Calculated properties

Y$_{3}$IrO$_{7}$ (space group P2$_{1}$/m) by DFT (r2SCAN) → bulk modulus B 156 GPa
AcCuGa$_{6}$ (space group P4/mmm) by DFT (r2SCAN) → bulk modulus B 80 GPa
monazite-type BiPO$_{4}$ (space group P2$_{1}$/c) by r2SCAN+rVV10 → bulk modulus B 117 GPa [experiment: bulk modulus = 101 GPa (monazite-type monoclinic (phase II), 300 K, high-pressure powder XRD)]
SrIrZn2Ga (space group P4/mmm) by DFT (r2SCAN) → bulk modulus B 84 GPa
SrAgZn$_{2}$Ga (space group Imm2) by DFT (PBEsol) → bulk modulus B 60 GPa
TiSiC$_{2}$ (space group P-4m2) by AM05 → bulk modulus B 190 GPa
V$_{2}$W (space group P-3m1) by DFT (PBEsol) → bulk modulus B 238 GPa
Gd3Cu3Sb4 (space group I-43d) by DFT (r2SCAN) → bulk modulus B 80 GPa
HfTiAgAu (space group P4mm) by DFT (r2SCAN) → bulk modulus B 133 GPa
MgHgSi$_{2}$As$_{4}$ (space group I-4) by DFT (r2SCAN) → bulk modulus B 67 GPa
Gd2InGe2 (space group P4/mbm) by DFT (r2SCAN) → bulk modulus B 69 GPa
NbSeBr$_{3}$ (space group P2/c) by r2SCAN+rVV10 → bulk modulus B 17 GPa
LaZrSb$_{2}$ (space group R-3m) by r2SCAN+rVV10 → bulk modulus B 77 GPa
Ca2YSn9 (space group P4/mmm) by DFT (r2SCAN) → bulk modulus B 54 GPa
Ag4GeTe3 (space group Cc) by r2SCAN+rVV10 → bulk modulus B 40 GPa
Zr$_{6}$Sn$_{2}$Si (space group P-62m) by DFT (r2SCAN) → bulk modulus B 118 GPa
CaPd$_{4}$Te$_{2}$ (space group P4$_{2}$/mnm) by DFT (r2SCAN) → bulk modulus B 103 GPa
Sc8Ag2Sn (space group C2/m) by DFT (r2SCAN) → bulk modulus B 68 GPa
SrPtIn4 (space group Cmcm) by DFT (r2SCAN) → bulk modulus B 61 GPa
SrO (space group P6$_{3}$/mmc) by DFT (LDA) → bulk modulus B 100 GPa [experiment: SrO (phase not stated): bulk modulus = 86.5 GPa (160 K, from single-crystal elastic constants)]
KInS$_{2}$ (space group I-4m2) by PET-OMat-S+D3(BJ) (machine-learned potential) → bulk modulus B 35 GPa
K$_{4}$MnRu$_{4}$(CO$_{3}$)$_{8}$·8H$_{2}$O (space group P-1) by r2SCAN+U+rVV10 → bulk modulus B 32 GPa
wurtzite BeSe by DFT (r2SCAN) → bulk modulus B 79 GPa [experiment: BeSe (zinc blende (B3), F-43m): bulk modulus = 92.2 GPa (powder, 300 K)]
Pt2ZrSi (space group Cmcm) by DFT (r2SCAN) → bulk modulus B 216 GPa